We ran r2SCAN+U+rVV10 on Rb2AgMnCl6 [Fm-3m] and found that its density ρ is 3.58 g/cm^3, its E_hull (compound itself excluded from the hull) is -4 meV atom⁻¹ and its DOS(EF) is 0.12 per eV per atom.
When the indium scandium gallium oxide InScGa2O6 [No. 146] is calculated with GGA-PBEsol, the Debye temperature from elastic constants is 544.8 K.
When the zirconium ruthenium carbide ZrRu2C [No. 166] is calculated with r2SCAN meta-GGA, the V/N is 14.1 Å^3/atom.
When Hg7Cd [I4/mmm] (no spin) is calculated with r2SCAN meta-GGA, the V/N is 27.0 Å^3/atom.
When the lithium copper sulfide Li4Cu2S3 [No. 69] is calculated with HSE06 hybrid DFT, the calculated direct gap Eg^dir is 2.64 eV.
We ran GGA-PBEsol on the niobium zirconium nitride NbZrN2 [No. 129] and found that its E_f is -1.54 eV/atom.
We ran DFT-LDA on niccolite (nickel arsenide) (+2% biaxial strain in the (0001) plane, other dimensions held) and found that its DOS near EF (about ±0.2 eV) is 0.608 states/eV per atom, its E(ε) − E(0) is 11.57 meV atom⁻¹ and its mean in-plane normal stress in the tension-positive convention is 6.617 GPa.
We ran GGA-PBEsol on ZrSiAs [P4/nmm] and found that its square-wire resistivity ρ (w = 8 nm, T = 300 K) is 29.2 μΩ·cm.
When ZrSiSe [P4/nmm] is calculated with r2SCAN meta-GGA, the E_f is -1.21 eV/atom.
Measurements on NbTiCN (alloy, Fm-3m) find a Poisson's ratio of 0.22 (sound velocity). We ran r2SCAN meta-GGA on NbTiCN [No. 156] and found that its ρ0λ averaged over transport directions is 12.99 10⁻¹⁶ Ω m², its basal-plane ρλ is 13.95 10⁻¹⁶ Ω m², its c-axis resistivity scaling figure of merit (ρ0λ) is 11.42 10⁻¹⁶ Ω m², its polycrystalline Poisson's ratio ν (Hill average) is 0.252, its longitudinal wave velocity of the polycrystalline aggregate is 8.784 km/s and its polycrystalline transverse sound velocity is 5.059 km/s.
When PaAu2Al2 intermetallic [No. 139] is calculated with GGA-PBEsol, the density ρ is 11.72 g/cm^3 and the DOS(EF) is 0.61 per eV per atom.
When LaCeTaO6 [P321] is calculated with r2SCAN meta-GGA, the E_f is -3.55 eV/atom.
When ThAsBr [No. 59] is calculated with HSE06 hybrid DFT, the calculated direct gap Eg^dir is 1.63 eV.
We ran DFT-LDA on wulfenite (lead molybdate) [No. 88] and found that its electron effective mass m* is 0.88 m₀.
In the lab, MnSiN2 (Pna21) shows a density of 4.22 g/cm³ (β-NaFeO2 type, directly measured, not X-ray). When manganese silicon nitride (MnSiN2) [No. 33] is calculated with r2SCAN meta-GGA, the density ρ is 4.31 g/cm^3 and the cohesive energy is 5.41 eV/atom.
We ran GGA-PBEsol on Ba2N [R-3m] (+1% biaxial strain in the (0001) plane) (remark: without LO-TO splitting) and found that its ω_max(Γ) is 314 cm-1.